Computed values

crystal, symmetry, system, theory, remark, mean atomic volume [Å³/atom], lab value
Al3NbZr4, "P4/mmm, tetragonal", -, r2SCAN meta-GGA, -, 19.6, -
S4Se2V2W, "P3m1, trigonal", -, r²SCAN+rVV10, -, 19.2, -
CoV2O6·2H2O, Pnma, -, r²SCAN+U, -, 11.8, "volume = 11.77 Å³/atom (273 K, diffraction)"
AuNi, "P4/nmm, tetragonal", under 4 GPa, PET-OMat-S (machine-learned potential), -, 14.0, -
FO4SeTl3, "I4/mcm, tetragonal", -, r2SCAN meta-GGA, -, 18.7, -
Cu4Nb3Ni8Ta, "Fmm2, orthorhombic", -, r2SCAN meta-GGA, -, 12.4, -
AsC2SbSc4, "P-6m2, hexagonal", -, PET-OMat-S (machine-learned potential), -, 17.3, -
AgGaxRh1−xO2 (x = 0.5), "R-3m, rhombohedral", randomly mixed alloy, r2SCAN meta-GGA, -, 12.4, -
BaO4PtRb2, "I-4m2, tetragonal", -, DFT (PBEsol), -, 18.1, -
BaIn2N2Pb, "Imma, orthorhombic", -, SCAN+rVV10, -, 21.8, -
CN2Ta6, "P312, trigonal", -, BEEF-vdW, -, 13.6, -
LaInPO, R-3m, -, r2SCAN meta-GGA, -, 22.1, -
Al2Cu2Te6Zn, "P1, triclinic", -, r2SCAN meta-GGA, -, 28.8, -
BaCe2CoS5, "I4/mcm, tetragonal", -, r2SCAN meta-GGA, -, 23.4, volume = 23.47 Å³/atom (diffraction)
Sr2CrF8, C2/m, -, r²SCAN+U, -, 14.9, -
Cu4Ga2Ni5Pt, "C2/m, monoclinic", -, HSE06 hybrid DFT, doubtful: it relaxed to a cell whose proportions differ from the given one's by over 8%, 11.9, -
Zr8C4O, P-4m2, -, r2SCAN meta-GGA, -, 15.8, -
CoCu8, "I4/mmm, tetragonal", -, HSE06 hybrid DFT, -, 12.1, -
C6H4Br2S, "P2_1/c, monoclinic", -, r²SCAN+D3(BJ), -, 14.2, "volume = 14.62 Å³/atom (173 K, diffraction)"
Br6LiNaSn2, "R3, rhombohedral", -, PET-OMat-S (machine-learned potential), -, 32.9, -
C4Ca2LaRu, "C2/m, monoclinic", -, r2SCAN meta-GGA, -, 16.9, -
Bi2ZnZrO6, Pc, -, r²SCAN+rVV10, -, 14.6, -
Sc2SnTe, "R3m, rhombohedral", -, MS0, -, 26.0, -
CdHgS2, "P3m1, trigonal", periodic 1/1 multilayer, PET-OMAD-S+D3(BJ) (machine-learned potential), -, 24.3, -
manganese(II) nitride, "I4/mmm, tetragonal", uniaxial [001] strain of +3%, PET-OMat-S (machine-learned potential), not the ground state, 9.9, -
hexagonal Laves phase Os2Y, -, -, BEEF-vdW, -, 18.2, -
C5FeO5, "C2/c, monoclinic", -, rVV10, -, 15.2, volume = 16.01 Å³/atom (diffraction)
Ba3Gd3NaO20Si6, "Ama2, orthorhombic", -, r2SCAN meta-GGA, -, 14.8, -
AlZn3, "Imm2, orthorhombic", -, SOGGA, doubtful: it relaxed to a cell whose proportions differ from the given one's by over 8%, 14.7, -
Ac5Zr2O12, C2/m, -, r2SCAN meta-GGA, -, 17.4, -
In2PdRh, "Fm-3m, cubic", -, OFR2, -, 16.7, -
MgS4Se2Zn5, "P3m1, trigonal", -2% (0001) biaxial strain, r2SCAN meta-GGA, -, 20.5, -